Crystal  Space group  Case  Functional  Remark  Result  measured
Sc-Hf compound Sc13Hf3  Amm2  -  r²SCAN  -  avg. Bader charge (Sc) 0.64 e; avg. Bader charge (Hf) -2.59 e  -
Ca5TiN4F2  Amm2  -  r²SCAN  -  hull distance 106 meV per atom; cohesion energy 4.97 eV/atom; density ρ 3.04 g/cm3  -
Ba-Ca compound Ba7Ca5  Cmmm  -  r²SCAN  -  incompressibility 10 GPa  -
ScSbO4  C2/c  -  HSE  -  calculated bandgap 4.35 eV  -
Hf2SbSe6  C2/m  -  r2SCAN+rVV10  -  spectral reflectance R(λ) at 450 nm 33 %; spectral reflectance R(λ) at 550 nm 30 %; spectral reflectance R(λ) at 633 nm 36 %; spectral reflectance R(λ) at 650 nm 38 %  -
La-Ru-Au compound La6Ru2Au  C2/m  -  r²SCAN  -  free-carrier plasma energy without interband screening 3.03 eV; lowest principal unscreened plasma frequency 2.88 eV; energy of the lowest-lying plasmon 11.18 eV; localized surface plasmon resonance quality factor −ε1/ε2 at 633 nm 0.07; fraction of incident sunlight absorbed by an opaque specimen 40 %; visible light transmission (VLT) through a 10 nm film 21 %  -
strontium cadmium bromide SrCd3Br8  R-3m  -  r2SCAN+rVV10  -  E(VB) − E(VB−1) 0.00 eV  -
Mo-Cu-Al compound MoCuAl2  P4/mmm  -2.4% biaxial strain in the (100) plane  PET-MAD-S 1.6 (machine-learned potential)  -  cell volume per atom 13.4 Å^3/atom  -
InAl3GaPAs4  Cm  -  optPBE-vdW  doubtful: it includes the strain energy of another functional's geometry  E_form -0.45 eV/atom  -
InMgBr2Cl  P4/mmm  +3% uniaxial strain along [110]  LDA (VWN)  -  calculated bandgap 2.64 eV  -
palladium boride Pd2B  Pnnm  -  HSE  -  cell volume per atom 12.6 Å^3/atom  volume = 12.47 Å³/atom (diffraction)
Si→Bi substitution at the NiSi2(001)/Si(001) junction interface  -  1.69×10¹⁴ per cm²  HSE  the Fermi level reaches a band edge; an idealized interface; the same calculation in r2SCAN failed its lab check  change in n-type Schottky barrier height (doped − undoped) -0.35 eV  -
Ca3Ga3Al2  Cmcm  (001) surface, ending in CaGa over Ca  r²SCAN  -  work function Φ 3.18 eV  -
C2H6FeO6  P21/c  -  r2SCAN+U+rVV10  -  hull distance 84 meV per atom; density ρ 2.14 g/cm3  -
3C-GaP  -  -  BLYP  -  a 5.597 Å  a = 5.45 Å (zincblende, table headed low temperature)
MgSc8S14H6Se2  C2  -  HSE  -  calculated smallest valence-to-conduction band separation at the same k-point 2.61 eV; calculated Eg (with SOC) 2.58 eV  -
magnesium tantalum niobium oxide MgTaNbO6  P2_12_12  -  r²SCAN  -  cell volume per atom 11.3 Å^3/atom  -
iron cobalt ruthenium antimonide Fe2CoRuSb8  P2/m  -  r²SCAN  -  DOS at EF 0.13 per eV per atom  -
yttrium manganese oxide Y3MnO6  Cmc2_1  at 600 K  r2SCAN+U  -  heat-carrier mean free path (median) 16 nm; median group velocity of heat-carrying phonons 3.4 km s⁻¹; median phonon scattering time for heat-carrying modes 3.7 ps  -
niobium cobalt phosphide NbCoP  Pnma  (Co_Nb + Nb_Co) defect complex, charge: 0  r²SCAN  -  defect formation energy E_form of a closely spaced antisite pair 2.90 eV  -
Pt-Au-Bi compound Pt3AuBi8  R-3  -  r2SCAN+rVV10  -  plasma frequency ωp 3.76 eV; Fermi-surface rms average of vF 6.36 ×10⁵ m/s; λ × ρ0 23.8 ×10⁻¹⁶ Ω m²; min. plasma freq. 3.73 eV; largest intraband plasma frequency 3.81 eV; product of bulk resistivity and mean free path (ρ0λ) along the optimal axis 23.6 ×10⁻¹⁶ Ω m²  -
Fe2MgBa2B2P4O18  P1  -  r2SCAN+U  -  hull distance 85 meV per atom; density ρ 3.62 g/cm3  -
scandium indium nitride Sc2InN3  Pmmn  (010) surface, 4.5 Å film  HSE  -  surface electron affinity 1.91 eV  -
cesium hafnium fluoride Cs2HfF6  P-3m1  Al atom occupying a Hf lattice site  r2SCAN with HSE06 band edges  further charges may be stable  zero-phonon line energy E_ZPL for capture of an electron by the defect with charge 0 5.68 eV; relaxation energy E_rel (electron capture, initial charge 0) 2.52 eV; average phonon energy ⟨ħω⟩ for electron trapping at a defect of charge 0 55 meV; lower limit of the Huang-Rhys parameter for electron capture at q = 0 45.5; classical electron capture barrier for charge state 0 0.99 eV; free-to-bound emission peak (radiative electron capture, initial q = 0) 3.16 eV  -
lanthanum palladium silicide La2Pd3Si3  Pmmn  -  r²SCAN  -  elastic constant C11 158 GPa; elastic constant C12 75.4 GPa; elastic constant C13 89.0 GPa; elastic constant C22 174 GPa; elastic constant C23 96.8 GPa; elastic constant C33 181 GPa  -
LaSF  P4/nmm  electrons  r2SCAN with spin–orbit coupling  -  Seebeck coefficient (1e+18 cm⁻³ doping, 300 K) -413 μV/K; Seebeck coefficient (1e+19 cm⁻³ doping, 300 K) -221 μV/K; Seebeck coefficient (1e+20 cm⁻³ doping, 300 K) -73 μV/K  -
34ZrO2·33HfO2·33TiO2 glass  -  -  r2SCAN with HSE06's shift  a learned potential made the glass  calculated band gap energy by the Tauc method 4.33 eV; refractive index n at λ = 633 nm 2.209  -
C3H10I3NO3Pb  C2  -  r2SCAN+rVV10  -  electron effective mass me* along the b direction 0.096 mₑ; electron effective mass along [001] 3.8 mₑ  -
hafnium telluride HfTe3  P2_1/m  -  G₀W₀@r2SCAN  -  τe at 2 eV (G₀W₀) 16.3 fs; inelastic mean free path (IMFP) of 2 eV electrons from G₀W₀ 6.1 nm; inelastic mean free path (IMFP) of 5 eV electrons from G₀W₀ 1.1 nm; τh at 2 eV (G₀W₀) 7.3 fs; inelastic mean free path (IMFP) of 2 eV holes from G₀W₀ 2.7 nm  -
yttrium magnesium iridium germanide Y2MgIr4Ge3  P-4m2  -  r²SCAN  -  ratio of absorption cross-section to particle volume for a small sphere suspended in water at wavelengths of 400 to 700 nm 15 μm²/μm³; ratio of absorption cross-section to particle volume for a small sphere suspended in water at wavelengths of 700 to 1350 nm 6.5 μm²/μm³  -
YbSiF7  P2_1  -  r²SCAN  -  magnetic moment at the Yb site 0.97 μ_B  -
clinopyroxene ScNaGe2O6  -  positive charge carriers (holes)  r2SCAN with spin–orbit coupling  -  peak relaxation-time-normalized power factor at 300 K 11 ×10¹⁰ W/(m K² s); peak relaxation-time-normalized power factor at 600 K 16 ×10¹⁰ W/(m K² s); peak relaxation-time-normalized power factor at 900 K 18 ×10¹⁰ W/(m K² s)  -